PET-OMat-S+D3(BJ) (machine-learned potential) gives a 2D slab of ordered SnS1.5Se0.5 (space group Pmc2_1) (2 layers) an energy of cleavage of 0.34 J m⁻².
r2SCAN+rVV10 gives Hg4H2ClF2 (space group P-1) a ΔEf of -0.84 eV per atom.
DFT (PBE) gives PtCs2Cl6 (space group Fm-3m) an atomic volume of 33.0 A^3/atom. In experiments on it, the volume is 29.35 Å³/atom (diffraction).
LDA (VWN) gives AlTa2Ti (space group P4/mmm) a theoretical Eg of 0.00 eV.
DFT (PBEsol) gives rock-salt HfN a mass per unit volume of 14.02 g/cm^3, a nearest-neighbor distance averaged over all atoms of 2.251 Å, an a-axis lattice constant of 4.502 Å and a mean bond length between the Hf site and its 6 nearest neighbours of 2.251 Å. Experimentally, HfN (Fm-3m) has a density of 13840 kg/m³ and a = 4.52 Å (fcc).
DFT (r2SCAN) predicts that RhVLi2As2 (space group P-4m2) has a highest magnetic moment on any atom of 1.35 μB, a magnetisation μ0M of 0.00 T, a magnitude of the spin polarization at the Fermi level of 0.0 % and a ferromagnetic stabilization energy relative to the lowest competing magnetic order of -7 meV per magnetic atom.
DFT (PBEsol) gives Zn2SnGeN4 (space group Pc) a lowest zone-center optical phonon frequency (negative if imaginary) of 107.7 cm-1.
revTPSS gives AlGa2P2Sb (space group I-4m2) a mh* (harmonic average over directions) of 0.184 m0.
DFT (PBEsol) predicts that A15 Nb3Sn (space group Pm-3n) (+0.5% biaxial strain in the (001) plane) has a N(E) within ~0.2 eV of EF of 1.354 states/eV per atom, an E_strained − E_unstrained of -1.248 meV per atom and a mean biaxial stress (tension positive) of 0.406 GPa.
MACE-MPA-0 (machine-learned potential) gives ordered Hf0.25Zr0.75O2 (space group R-3m) a polycrystalline shear modulus in the Voigt-Reuss-Hill approximation of 86.88 GPa, an aggregate Young's modulus Y (VRH) of 232.0 GPa, a C11 of 347.8 GPa, a C12 of 148.5 GPa, a C13 of 206.6 GPa and a C33 of 292.6 GPa.
DFT (PBE) gives cubic Laves phase Al2Sr a lowest zone-center optical phonon frequency (negative if imaginary) of 129.4 cm-1.
PET-MAD-S 1.6 (machine-learned potential) predicts that IrRu2Nb (space group P4/mmm) has an atomic volume of 14.6 A^3/atom.
DFT (r2SCAN) predicts that In4Mg3Na (space group P4/mmm) has a ΔEf of -0.16 eV per atom.
PET-OMAD-S (machine-learned potential) predicts that WC-type NbN (+2% biaxial strain in the (11-20) plane, other dimensions held) has a lowest zone-center optical phonon frequency (negative if imaginary) of 465.3 cm-1.
DFT (r2SCAN) gives KPN2 (space group I-42d) a ΔEf of -0.71 eV per atom.
r2SCAN+D4 predicts that TiS2C2N2Cl2 (space group P2_1/c) has a theoretical Eg of 1.20 eV.